DFT results

PdNiY₂C in P4/mmm | r2SCAN meta-GGA | average volume per atom 18 Å3/atom
ZnHgGeTe₄ in I-4 | r2SCAN+rVV10 | average volume per atom 32 Å3/atom
Cs2Hg2CrBr4 in I4/mmm | r2SCAN+rVV10 | average volume per atom 33 Å3/atom
Pb₂TlBrF₄ in P4/mmm | r2SCAN meta-GGA | average volume per atom 22 Å3/atom
Mg₈Te₇O in P3m1 | PET-MAD-S 1.6 (machine-learned potential) | average volume per atom 30 Å3/atom
Zn₂Cd₃TeSe₄ in Imm2 | r2SCAN+rVV10 | average volume per atom 27 Å3/atom
SrAg6Ge2 in P4/mmm | r2SCAN meta-GGA | average volume per atom 20 Å3/atom
MgCdSSe in Pmm2 | DFT (PBEsol) | average volume per atom 25 Å3/atom
NbTi₈ in I4/mmm | r2SCAN meta-GGA | average volume per atom 17 Å3/atom
CaZnSi in P63/mmc, -0.75% biaxial strain in the (0001) plane | PET-OMAD-S (machine-learned potential) | average volume per atom 20 Å3/atom
Al₂Cs₂As₂S in C2/m, at 6 GPa | rMS-RPBEl | average volume per atom 26 Å3/atom
AuCu2Zn in P4/mmm | PET-OMAD-S (machine-learned potential) | average volume per atom 13 Å3/atom
Sc₂GeS₄ in C2/m | DFT (PBEsol) | average volume per atom 21 Å3/atom
Re3Co in R-3m | r2SCAN meta-GGA | average volume per atom 14 Å3/atom
Sn₂Sb₂Te₅ in P-3m1 | r2SCAN+rVV10 | average volume per atom 33 Å3/atom
Tl₃Sb₂AsTe₆ in C2/m | r2SCAN+rVV10 | average volume per atom 32 Å3/atom
Nb₃TaRb₄N₈ in P-4 | DFT (PBEsol) | average volume per atom 19 Å3/atom
In₂Os in Fddd | SOGGA11-X | average volume per atom 18 Å3/atom
Al₄Pt₂Fe in R-3m | r2SCAN meta-GGA | average volume per atom 15 Å3/atom
Ba2MnIrO6 in Fm-3m | r2SCAN+U | average volume per atom 14 Å3/atom
AlIn₃P₂Sb₂ in Amm2 | r2SCAN meta-GGA | average volume per atom 29 Å3/atom
BiCdYBaLi₅Sb₃ in P3m1 | r2SCAN meta-GGA | average volume per atom 25 Å3/atom
FeV₂ in P-3m1 | PET-OMat-S (machine-learned potential) | average volume per atom 12 Å3/atom
ZnCdMg₂S₄ in P-4m2 | PET-OMat-S+D3(BJ) (machine-learned potential) | average volume per atom 22 Å3/atom
PbPt₄ in I4/m | HSE06 hybrid DFT | average volume per atom 17 Å3/atom
IrRe in P-6m2 | r2SCAN meta-GGA | average volume per atom 14 Å3/atom
Y₂MoO₁₂Se₃ in P-1 | r2SCAN meta-GGA | average volume per atom 13 Å3/atom [experiment: volume = 13.04 Å³/atom (298 K, diffraction)]
CuMgP2O7 in P-1 | r2SCAN+U | average volume per atom 11 Å3/atom
PbCaK₂F₆ in P2₁/c | r2SCAN meta-GGA | average volume per atom 18 Å3/atom
HoLiSe₂ in R-3m | r2SCAN meta-GGA | average volume per atom 23 Å3/atom
In₃AlZn₂Ta₆ in I4mm | r2SCAN meta-GGA | average volume per atom 18 Å3/atom
WCrV in Fmm2 | SevenNet-0 (machine-learned potential) | average volume per atom 14 Å3/atom